- Zr5CoRu4 in P4/mmm: r2SCAN meta-GGA volume 17.2 A^3/atom
- CaYMn4Ge4 in P4/mmm, no. 123: r2SCAN meta-GGA log-log slope of magnetic moment versus volume 0.63, bulk modulus −V(∂P/∂V) 74.3 GPa
- C2/c Cu6Sn5(110) on Fm-3m KH(100): r²SCAN+rVV10 minimum distance across the interface d_min 1.61 angstrom, interface dipole 3.06 eV
- Ca3SbAs in Pmmn, no. 59, holes: r²SCAN+SOC (remark: The undoped crystal's own electrons and holes change the coefficient by 10 μV/K or more up to 10¹⁸ per cm³ at 900 K, and the second set's often at heavier doping and lower temperature too. Those values hang on the gap, and on giving electrons and holes the same relaxation time. r2SCAN usually makes a gap too narrow. HSE06 gives these bands a gap of 1.19 eV) thermopower S with 1e+18 carriers/cm³ at 900 K 524 uV/K, thermopower S with 1e+19 carriers/cm³ at 900 K 429 uV/K, thermopower S with 1e+20 carriers/cm³ at 900 K 240 uV/K, thermopower S with 1e+21 carriers/cm³ at 900 K 99 uV/K
- AgZr2TeO8 in C2/m, no. 12: r2SCAN meta-GGA number of 4d electrons per silver atom in filled states 9.4, centroid of the occupied Ag 4d PDOS (E_VBM = 0) -3.00 eV, number of 4d electrons per zirconium atom in filled states 1.7, centroid of the occupied Zr 4d PDOS (E_VBM = 0) -4.05 eV, number of 5s electrons per tellurium atom in filled states 0.6, centroid of the occupied Te 5s PDOS (E_VBM = 0) -10.27 eV
- PbMg4SeTe4 in I4/mmm, no. 139: HISS calculated smallest direct gap 1.676 eV, directionally averaged hole effective mass (harmonic mean) 0.291 m_0
- β-Hg(IO3)2: r²SCAN and r²SCAN+rVV10 (remark: signs depend on the cell's orientation) Pockels coefficient r22 7.10 pm/V, Pockels coefficient r61 6.09 pm/V, Pockels coefficient r52 3.08 pm/V, Pockels coefficient r12 2.66 pm/V, Pockels coefficient r43 1.62 pm/V, Pockels coefficient r32 1.25 pm/V
- NbCu5 in F-43m, at 6 GPa: HSE06 hybrid DFT volume 12.5 A^3/atom
- NaFe4Mo5O20 in P-1, no. 2: r²SCAN+U Néel temperature 12 K, T_MFA 31 K, Curie-Weiss temperature θCW 13 K, bandwidth of the spin-wave dispersion 6.9 meV, largest spin-wave velocity 0.63 km s⁻¹, minimum spin-wave velocity 0.17 km s⁻¹
- YZn3Si in I4mm, no. 107: r2SCAN meta-GGA average Bader volume per Y atom 16.0 Å3, average Bader volume per Zn atom 16.3 Å3, average Bader volume per Si atom 21.0 Å3
- Sr2Hf3O8 in C2/m, no. 12: PBEsol ΔSCF, scaled to measurement estimated E_abs (Ce³⁺, lowest 4f→5d) 3.86 eV
- K5AgCl6 in C2/m: r²SCAN+rVV10 energy above the hull (EAH) 25 meV atom⁻¹, energy of cohesion 3.30 eV atom⁻¹, volumetric mass density 2.52 g cm⁻³
- K3CaMn2Br9 in P-3m1, no. 164: r²SCAN+U+rVV10 magnetic moment 0.00 Bohr magnetons per atom
- amorphous La75Nb25 oxide: r2SCAN meta-GGA (remark: a learned potential made the glass) zero-frequency dielectric constant 26.2
- ZrRh4Zn2Si in P4/mmm, no. 123: r2SCAN meta-GGA principal component of the electric field gradient at the zirconium site 1.96 ×10²¹ V/m², Zr quadrupolar asymmetry parameter ηQ 0.00, Zr NQCC (absolute value) 8.36 MHz, highest nuclear quadrupole resonance frequency of zirconium 2.51 MHz, principal component of the electric field gradient at the rhodium site -2.48 ×10²¹ V/m², Rh quadrupolar asymmetry parameter ηQ 0.34
- Y2Zn7In in P-4m2, no. 115: r2SCAN meta-GGA partial DOS of Y 4d states at EF per eV and Y atom 1.25, partial DOS of Zn 3d states at EF per eV and Zn atom 0.012, partial DOS of In 5s states at EF per eV and In atom 0.026, partial DOS of In 5p states at EF per eV and In atom 0.37
- PuCl3 in P63/m, no. 176: SCAN+rVV10 (remark: doubtful: it includes the strain energy of another functional's geometry) formation enthalpy -2.35 eV atom⁻¹ [measured: formation enthalpy = -229.8 kcal/mol (298 K)]
- LaBiO2Se in P21/m, no. 11, 600 K: r2SCAN meta-GGA phonon thermal conductivity in the a direction inside one 100 nm grain 0.76 W m⁻¹ K⁻¹, lattice thermal conductivity along the b axis within a single 100 nm grain 1.9 W m⁻¹ K⁻¹, c-axis κph within one 100 nm crystallite 1.4 W m⁻¹ K⁻¹
- Al2Si4O10(O2) in P-1: r²SCAN+rVV10 rms displacement u_rms of O along [100] at T = 298 K 0.089 angstrom, RMS atomic displacement (O, b axis, 298 K) 0.085 angstrom, O c-axis RMS displacement at 298 K 0.086 angstrom
- Fe2CoPtN in P4/mmm, no. 123: r2SCAN meta-GGA plasma energy ħω_p 3.51 eV, square root of the mean-square Fermi velocity 3.07 ×10⁵ m/s, resistivity–mean free path product (ρλ) 13.8 ×10⁻¹⁶ Ω m², smallest principal plasma frequency 3.33 eV, maximum plasma energy ħω_p 3.59 eV, ρλ along the most favorable axis 13.1 ×10⁻¹⁶ Ω m²
- monoclinic ZrO2 in P21/c, no. 14, Ga-Al pair (Ga_Zr–Al_Zr): HSE06 hybrid DFT metastable (-/0) thermodynamic transition level above the valence band edge 2.14 eV, metastable (-/0) thermodynamic transition level below the conduction band edge 3.06 eV, metastable (2-/-) thermodynamic transition level above the valence band edge 1.17 eV, metastable (2-/-) thermodynamic transition level below the conduction band edge 4.04 eV
- C13H13NO2S in P-1, no. 2: r²SCAN+rVV10 calculated bandgap energy 2.86 eV
- GaSi2P in R3m, no. 160, temperature: 300, grain: 20: r2SCAN meta-GGA lattice thermal conductivity κL in the c direction at room temperature from the phonon BTE with the r2SCAN functional 55.03 W m⁻¹ K⁻¹
- Hf2S3Se in Pm, sheet, 1 layer: r²SCAN+D3(BJ) cleaving energy 0.33 J/m2